Formula & Space group & System & Method & Result & expt. \\
\hline
rock-salt ZrC & Fm-3m & - & PET-OMAD-S (machine-learned potential) & average linear thermal expansion coefficient at 300 K 4.451 ppm/°C; thermodynamic Grüneisen parameter γ_th at 300 K 1.234; constant-pressure heat capacity at 300 K 38.26 J/(mol K); entropy at 298.15 K 34.48 J/(mol K) & linear thermal expansion coefficient = 6.7 10⁻⁶/K (fcc), heat capacity = 9 cal/(mol K) (single crystal, 298.15 K), standard entropy = 7.96 cal/(mol K) (single crystal, 298.15 K) \\
rock-salt RbF & Fm-3m & - & PBEsol & average linear thermal expansion coefficient at 300 K 34.53 ppm/°C; thermodynamic Grüneisen parameter γ_th at 300 K 1.657; constant-pressure heat capacity at 300 K 50.60 J/(mol K); entropy at 298.15 K 80.82 J/(mol K) & linear thermal expansion coefficient = 34 10⁻⁶/K (NaCl structure, 298 K, dilatometer), Grüneisen parameter = 1.41 (298.15 K, thermodynamic), heat capacity = 12.6 cal/(mol K) (298 K), standard entropy = 18 cal/(mol K) (298 K) \\
Sc2AsP & No. 123 & - & PBEsol & average linear thermal expansion coefficient at 300 K 9.948 ppm/°C; thermodynamic Grüneisen parameter γ_th at 300 K 1.480; constant-pressure heat capacity at 300 K 91.56 J/(mol K); entropy at 298.15 K 104.28 J/(mol K) & - \\
fcc Ag & - & - & PET-OMAD-S (machine-learned potential) & average linear thermal expansion coefficient at 300 K 17.05 ppm/°C; thermodynamic Grüneisen parameter γ_th at 300 K 2.372; constant-pressure heat capacity at 300 K 25.12 J/(mol K); entropy at 298.15 K 40.65 J/(mol K) & linear thermal expansion coefficient = 20 10⁻⁶/K (approximate), Grüneisen parameter = 2.4 (close-packed), heat capacity = 25.2 J/(mol K) (298 K), standard entropy = 42.6 J/(mol K) (298.15 K, evaluated compilation) \\
half-Heusler YNiBi & - & - & PET-OMAD-S (machine-learned potential) & lowest zone-center optical phonon frequency (negative if imaginary) 147.9 cm-1; average linear thermal expansion coefficient at 300 K 12.39 ppm/°C; thermodynamic Grüneisen parameter γ_th at 300 K 1.753; constant-pressure heat capacity at 300 K 73.41 J/(mol K); entropy at 298.15 K 113.28 J/(mol K) & - \\
åkermanite-type Sr2CoSi2O7 & - & - & harmonic phonons (r2SCAN+U, with PBEsol+U's Born charges) & high-to-low edge ratio of the lowest vibrational band gap in r2SCAN with a Hubbard U correction (1 if no gap exists) 1.05; r2SCAN+U ZPE 77.1 meV/atom; S_vib (298 K, r2SCAN+U) 238 J/(mol K); phonon heat capacity at 298 K in the harmonic approximation (r2SCAN+U) 214 J/(mol K) & - \\
CsCl-type CsBr & No. 221 & - & PBEsol & average linear thermal expansion coefficient at 300 K 50.12 ppm/°C; thermodynamic Grüneisen parameter γ_th at 300 K 2.229; constant-pressure heat capacity at 300 K 54.48 J/(mol K); entropy at 298.15 K 114.08 J/(mol K) & linear thermal expansion coefficient = 47.9 10⁻⁶/K (293 to 323 K), Grüneisen parameter = 1.956 (CsCl structure, 300 K), heat capacity = 52.9 J/(mol K) (298 K), standard entropy = 113.1 J/(mol K) (298.15 K, evaluated compilation) \\
rock-salt NaCl & No. 225 & - & PBEsol & average linear thermal expansion coefficient at 300 K 37.37 ppm/°C; thermodynamic Grüneisen parameter γ_th at 300 K 1.643; constant-pressure heat capacity at 300 K 50.42 J/(mol K); entropy at 298.15 K 71.50 J/(mol K) & linear thermal expansion coefficient = 39.5 10⁻⁶/K (283 K), Grüneisen parameter = 1.61 (298 K, from expansion), heat capacity = 11.88 cal/(mol K) (298 K), standard entropy = 72.11 J/(mol K) (298.15 K) \\
YRu2Ge2 & No. 139 & - & PBEsol & lowest zone-center optical phonon frequency (negative if imaginary) 113.1 cm-1; average linear thermal expansion coefficient at 300 K 7.820 ppm/°C; thermodynamic Grüneisen parameter γ_th at 300 K 1.543; constant-pressure heat capacity at 300 K 119.20 J/(mol K); entropy at 298.15 K 162.05 J/(mol K) & - \\
RhAl & R-3m & - & PBEsol & average linear thermal expansion coefficient at 300 K 8.667 ppm/°C; thermodynamic Grüneisen parameter γ_th at 300 K 1.960; constant-pressure heat capacity at 300 K 45.44 J/(mol K); entropy at 298.15 K 50.56 J/(mol K) & - \\
LiNi2Si & No. 225 & - & PBEsol & lowest zone-center optical phonon frequency (negative if imaginary) 201.7 cm-1; average linear thermal expansion coefficient at 300 K 11.82 ppm/°C; thermodynamic Grüneisen parameter γ_th at 300 K 1.715; constant-pressure heat capacity at 300 K 86.00 J/(mol K); entropy at 298.15 K 89.20 J/(mol K) & - \\
O3-NaScO2 & No. 166 & - & PET-OMAD-S (machine-learned potential) & lowest zone-center optical phonon frequency (negative if imaginary) 162.9 cm-1; average linear thermal expansion coefficient at 300 K 13.85 ppm/°C; α_⊥c(300 K) 11.58 ppm/°C; linear thermal expansion coefficient parallel to the c axis at 300 K 18.38 ppm/°C; thermodynamic Grüneisen parameter γ_th at 300 K 1.449; constant-pressure heat capacity at 300 K 82.36 J/(mol K) & - \\
Ag2BrCl & No. 123 & - & PBEsol & average linear thermal expansion coefficient at 300 K 29.73 ppm/°C; thermodynamic Grüneisen parameter γ_th at 300 K 2.579; constant-pressure heat capacity at 300 K 104.76 J/(mol K); entropy at 298.15 K 201.08 J/(mol K) & - \\
BaCdBiH & No. 156 & element: Ba & a learned potential, harmonic, on a structure that the potential relaxed and DFT didn't & first phononic band gap edge ratio from a machine-learned interatomic potential (upper/lower, 1 when there is no gap) 1.12; ZPE (MLIP) 49.5 meV/atom; harmonic lattice entropy at 298 K from ML force field phonons 152.8 J/(mol K); Ba-projected average phonon frequency ⟨ω⟩ (ML potential) 79 cm-1; one-dimensional root-mean-square displacement of barium at 298 K (MLIP) 0.115 Å & - \\
Sc2CuHg & No. 225 & - & r2SCAN, quasi-harmonic to first order, at constant pressure & constant-pressure heat capacity C_p at 300 K computed with the r2SCAN functional 100.0 J/(mol K) & - \\
PtS & No. 131 & - & PET-OMAD-S (machine-learned potential) & average linear thermal expansion coefficient at 300 K 7.598 ppm/°C; thermodynamic Grüneisen parameter γ_th at 300 K 1.423; constant-pressure heat capacity at 300 K 44.06 J/(mol K); entropy at 298.15 K 59.70 J/(mol K) & heat capacity = 43.4 J/(mol K) (cooperite (B17), 298 K), standard entropy = 55.1 J/(mol K) (298 K) \\
zinc-blende GeC & No. 216 & - & PET-OMAD-S (machine-learned potential) & average linear thermal expansion coefficient at 300 K 3.659 ppm/°C; thermodynamic Grüneisen parameter γ_th at 300 K 0.842; constant-pressure heat capacity at 300 K 33.28 J/(mol K); entropy at 298.15 K 29.26 J/(mol K) & - \\
ZrTaC2 & No. 123 & - & PBEsol & entropy at 298.15 K 73.48 J/(mol K) & - \\
BaZr(BO3)2 & No. 148 & - & r2SCAN, quasi-harmonic to first order, at constant pressure & constant-pressure heat capacity C_p at 300 K computed with the r2SCAN functional 165 J/(mol K) & - \\
CeYSc2O6 & No. 31 & - & PET-OMat, harmonic (on a structure that the potential relaxed and DFT didn't) & first phononic band gap edge ratio from a machine-learned interatomic potential (upper/lower, 1 when there is no gap) 1; ZPE (MLIP) 56.3 meV/atom; harmonic lattice entropy at 298 K from ML force field phonons 216 J/(mol K); constant-volume heat capacity C_V at 298 K (MLIP, harmonic approximation) 205 J/(mol K) & - \\
Mg4SnSi & No. 123 & - & PET-OMAD-S (machine-learned potential) & average linear thermal expansion coefficient at 300 K 17.65 ppm/°C; thermodynamic Grüneisen parameter γ_th at 300 K 1.494; constant-pressure heat capacity at 300 K 142.26 J/(mol K); entropy at 298.15 K 184.86 J/(mol K) & - \\
B2 LuAu & Pm-3m & - & PBEsol & average linear thermal expansion coefficient at 300 K 12.52 ppm/°C; thermodynamic Grüneisen parameter γ_th at 300 K 2.068; constant-pressure heat capacity at 300 K 51.14 J/(mol K); entropy at 298.15 K 105.36 J/(mol K) & - \\
Ag3Pd & Pm-3m & - & PET-OMAD-S (machine-learned potential) & average linear thermal expansion coefficient at 300 K 16.66 ppm/°C; thermodynamic Grüneisen parameter γ_th at 300 K 2.601; constant-pressure heat capacity at 300 K 100.32 J/(mol K); entropy at 298.15 K 156.52 J/(mol K) & - \\
c-BN & - & at p = 5 GPa & PBEsol & average linear thermal expansion coefficient at 300 K 1.502 ppm/°C; thermodynamic Grüneisen parameter γ_th at 300 K 0.804; constant-pressure heat capacity at 300 K 15.888 J/(mol K); entropy at 298.15 K 6.556 J/(mol K) & BN (P63/mmc) at ambient pressure: standard entropy = 15 J/(mol K) (298.15 K, evaluated compilation); BN (c-BN (zincblende), F-43m) at ambient pressure: heat capacity = 16.03 J/(mol K) (300 K); BN (cubic (zincblende), F-43m) at ambient pressure: linear thermal expansion coefficient = 3.5 10⁻⁶/K (273 to 673 K, approximate) \\
LiCo2AlO4 & Pmn21 & - & harmonic phonons (r2SCAN+U, with PBEsol+U's Born charges) & r²SCAN+U mean phonon frequency ⟨ω⟩ 394 cm-1; highest r2SCAN+U phonon frequency 825 cm-1; r2SCAN+U ZPE 73.3 meV/atom; phonon heat capacity at 298 K in the harmonic approximation (r2SCAN+U) 145.6 J/(mol K); average vibrational frequency of Li atoms (r2SCAN+U) 410 cm-1; RMS displacement of Li along one axis at 298 K (r2SCAN+U) 0.105 Å & - \\
Li2O & No. 225 & - & PET-OMAD-S (machine-learned potential) & lowest zone-center optical phonon frequency (negative if imaginary) 441.9 cm-1; average linear thermal expansion coefficient at 300 K 21.21 ppm/°C; thermodynamic Grüneisen parameter γ_th at 300 K 1.392; constant-pressure heat capacity at 300 K 53.88 J/(mol K); entropy at 298.15 K 37.05 J/(mol K) & linear thermal expansion coefficient = 33.6 10⁻⁶/K (300 to 1280 K, mean linear coefficient), heat capacity = 54.1 J/(mol K) (298 K), standard entropy = 37.6 J/(mol K) (cubic, 298.15 K) \\
Mg16ZrAl12 & No. 217 & - & PBEsol, harmonic, at constant volume & isochoric heat capacity at T = 298 K from harmonic lattice dynamics (DFT-PBEsol) 667 J/(mol K) & - \\
Li2MgF4 & No. 12 & - & a learned potential, harmonic, on a structure that the potential relaxed and DFT didn't & first phononic band gap edge ratio from a machine-learned interatomic potential (upper/lower, 1 when there is no gap) 1; ZPE (MLIP) 64.3 meV/atom; harmonic lattice entropy at 298 K from ML force field phonons 128.8 J/(mol K) & - \\
Lu2MgSe4 & No. 74 & element: Mg & a learned potential, harmonic, on a structure that the potential relaxed and DFT didn't & first phononic band gap edge ratio from a machine-learned interatomic potential (upper/lower, 1 when there is no gap) 1; ZPE (MLIP) 25.8 meV/atom; harmonic lattice entropy at 298 K from ML force field phonons 264.6 J/(mol K); Mg-projected average phonon frequency ⟨ω⟩ (ML potential) 184 cm-1; one-dimensional root-mean-square displacement of magnesium at 298 K (MLIP) 0.117 Å & - \\
VNiP & No. 62 & - & a learned potential, quasi-harmonic to first order, at constant pressure, on a structure that the potential relaxed and DFT didn't & constant-pressure heat capacity at 300 K from a machine-learning potential 65.7 J/(mol K) & - \\
B3 ZnO & - & at p = 6 GPa & PBEsol & thermodynamic Grüneisen parameter γ_th at 300 K 0.182; constant-pressure heat capacity at 300 K 39.28 J/(mol K); entropy at 298.15 K 44.78 J/(mol K) & ZnO (wurtzite, P63mc) at ambient pressure: heat capacity = 40.2 J/(mol K) (298 K); ZnO (zincite, P63mc) at ambient pressure: Grüneisen parameter = 0.814 (298 K), standard entropy = 43.64 J/(mol K) (298 K) \\
P8Cl & C2/m & - & a learned potential, harmonic, at constant volume, on a structure that the potential relaxed and DFT didn't & constant-volume heat capacity C_V at 298 K (MLIP, harmonic approximation) 187.2 J/(mol K) & - \\